r²SCAN predicts that CoIr2Pt (P4mm) has a sizes of spin moments (with spin-orbit coupling, Co) of 2.05 μB, a sizes of spin moments (with spin-orbit coupling, Ir) of 0.24 μB and a sizes of spin moments (with spin-orbit coupling, Pt) of 0.30 μB.
r2SCAN with HSE06 band edges gives the point defect Mgᵢ in rutile titanium dioxide (remark: further charges may be stable) a transition level above valence band (+2/+1) of 3.25 eV and a transition level below conduction band (+2/+1) of 0.13 eV.
r²SCAN predicts that Ni3B (I-4) has a resistivity times mean free path along worst axis of 18.1 ×10⁻¹⁶ Ω m².
r2SCAN shifted to the HSE06 gap gives Ca₅Co₂N₆ (C2/c, No. 15) a refractive index at long wavelengths of 2.79, an electronic permittivity of 7.79, a refractive index at 589 nm of 3.15, a birefringence at long wavelengths of 0.231, a birefringence at 589 nm of 0.941 and an onset of direct absorption at 1 per μm of 1.78 eV.
rev-vdW-DF2 gives Sn2SiGe2 (Cm) (remark: doubtful: it includes the strain energy of another functional's geometry) a formation energy of 0.09 eV/atom.
TASK gives NaRhTe2 (P-3m1) a hole mass (harmonic mean over directions) of 0.678 m_e.
r²SCAN predicts that CaMnOS (Cmc2₁, No. 36) has a largest spin moment within a sphere of 3.73 μB and a best other order less best altermagnet of -56 meV per magnetic atom.
r2SCAN+rVV10 predicts that Np2O3Cl4 (P-1) has a volume of 21.1 Å³/atom.
PBEsol predicts that Ca₃MgC (Pm3̄m, No. 221) has a theoretical band gap of 0.00 eV.
r²SCAN gives LaRh₂Ga₃ (Cmcm, No. 63) a width of hyperbolic range of 0.00 eV and a mean interband ε2 from 800 to 2500 nm of 36.
r²SCAN predicts that ScHfPt4Ga2 (P-6m2) has an elastic constant (C11) of 276 GPa, an elastic constant (C12) of 160 GPa, an elastic constant (C13) of 119 GPa, an elastic constant (C33) of 278 GPa and an elastic constant (C44) of 53.7 GPa.
DD-RSH-CAM gives LiDyO₂ (P2₁/c, No. 14) (remark: 4f levels left out) a theoretical band gap of 7.27 eV.
r²SCAN predicts that Hf4CuSi (P4/mcc) has a states at the Fermi level per eV per atom of its element (Hf 5d) of 1.29, a states at the Fermi level per eV per atom of its element (Cu 3d) of 0.15 and a states at the Fermi level per eV per atom of its element (Si 3p) of 0.17.
PBEsol gives NbCu (Cmcm) a bulk modulus of 180 GPa.
r²SCAN predicts that LaRuSi2 (P21/m) has an interband ε2 (0.5 eV) of 35, an interband ε2 (0.75 eV) of 27, an interband ε2 (1 eV) of 17, an interband ε2 (1.25 eV) of 18, an interband ε2 (1.5 eV) of 18 and an interband ε2 (2 eV) of 16.
r2SCAN+rVV10 gives monolayer WSSe (S side down) on NbSe2 a unrelaxed work of separation of 0.303 J/m², a spacing of 3.34 Å, a work function of the contact of 5.75 eV and a change of vacuum level on adding the sheet of -0.971 eV.
r²SCAN predicts that Ba₂PtSi₃ (Fmmm, No. 69) has a nearest neighbours (Pt–Si) of 2.41 Å and a nearest neighbours (Ba–Si) of 3.47 Å.
r²SCAN gives La₄AuZn₃ (P4/mmm, No. 123) an interband ε2 (3 eV) of 7.0 and an interband ε2 (5 eV) of 7.8.
r2SCAN+rVV10 predicts that C₉H₁₁Cl₂NO₂ (C2/m, No. 12) has an elastic constant (C44) of 6.9 GPa, an elastic constant (C55) of 6.2 GPa, an elastic constant (C66) of 2.7 GPa, an elastic constant (C15) of 0.3 GPa, an elastic constant (C25) of 2.1 GPa and an elastic constant (C35) of 4.0 GPa.
r2SCAN+U gives Ac₃Al₂CrO₉ (P3̄m1, No. 164) a largest spin moment within a sphere of 2.39 μB.
HSE06 with spin–orbit coupling predicts that Ga₀.₄₃₇₅In₀.₅₆₂₅As/AlSb₀.₆₂₅As₀.₃₇₅ (substrate: In₀.₆₂₅Al₀.₃₇₅As(001)) has an electron barrier from the first layer into the second of 1.00 eV, a hole barrier from the first layer into the second of -0.0557 eV, a theoretical first layer's gap of 0.540 eV and a theoretical second layer's gap of 1.48 eV.
r2SCAN+D4 gives C4H4N8O2 (P21/c) (at 3 GPa) a volume of 8.8 Å³/atom. In the lab, C4H4N8O2 (P21/c) at ambient pressure shows a volume of 10.03 Å³/atom (153 K, diffraction).
r²SCAN gives Mg₄RuPtGe₂ (P6̄m2, No. 187) a resistivity times mean free path along worst axis of 937 ×10⁻¹⁶ Ω m².
r2SCAN shifted to the HSE06 gap gives K₂LiPu₃O₁₂ (R3̄m, No. 166) a refractive index at 589 nm (across c) of 2.47 and a refractive index at 589 nm (along c) of 2.11.